## PtSn₃S₈ (space group R3̄m, No. 166), calculated at 300 K
r²SCAN+rVV10 results
κ_lat: 14 W/(m K)
lattice thermal conductivity κ_pure of isotopically pure material: 14 W/(m K)
lattice thermal conductivity of a polycrystal with 100 nm grains: 7.0 W/(m K)
lattice thermal diffusivity: 8.5 mm²/s
CV: 1.65 MJ/(m³ K)
anharmonic linewidth/frequency (heat-capacity-weighted, %): 1.2

## tin telluride (space group P6₃/mmc, No. 194)
GGA-PBEsol results
volume: 31.5 A^3/atom
expt.: SnTe (Fm-3m): volume = 31.11 Å³/atom (diffraction)

## YScGa₃ (space group Cmcm, No. 63)
r²SCAN results
hyperbolic bandwidth: 0.00 eV
avg. Im ε_inter for λ from 800 to 2500 nm: 29

## carbon dioxide (space group R3̄c, No. 167), at p = 1 GPa
PET-OMAD-S+D3(BJ) (machine-learned potential) results
min. optical phonon freq. at Γ (imag. as negative): 25.14 cm-1

## La2MgMnO6 (space group R-3)
r²SCAN+U results
Curie-Weiss temperature θCW: -21 K

## TeSe₂ (space group C2, No. 5), ε_[010] = -2%, uniaxial
r²SCAN+D3(BJ) results
min. optical phonon freq. at Γ (imag. as negative): 104.9 cm-1

## strontium peroxide (space group C2/c, No. 15)
HSE06+BSE results
binding energy E_bind of the lowest momentum-direct exciton: 2.974 eV
lowest bright exciton energy: 4.428 eV

## Ba₃Si₂As₄ (space group C2/c, No. 15)
r²SCAN results
bulk modulus B: 41 GPa

## CsAlMo2O8 (space group P-3m1), electrons
r²SCAN+SOC results
remark: The electrons are so heavy that they may hop rather than move in bands, which the calculation assumes
S (900 K, doping 1e+18 cm⁻³): -838 μV/K
S (900 K, doping 1e+19 cm⁻³): -639 μV/K
S (900 K, doping 1e+20 cm⁻³): -441 μV/K
S (900 K, doping 1e+21 cm⁻³): -241 μV/K

## Fm-3m Ir(100) on Pna21 CdP2(100)
r²SCAN+rVV10 results
remark: this method failed a lab check: work of separation
work of separation per unit area: 2.73 J/m^2

## LaPd₈Pt₄ (space group I4/mmm, No. 139)
r²SCAN results
reflectivity (450 nm): 58 %
reflectivity (550 nm): 58 %
reflectivity (633 nm): 62 %
reflectivity (650 nm): 62 %

## Mg₂Pd₂Al₃ (space group C2/m, No. 12)
r²SCAN results
bulk modulus B: 93 GPa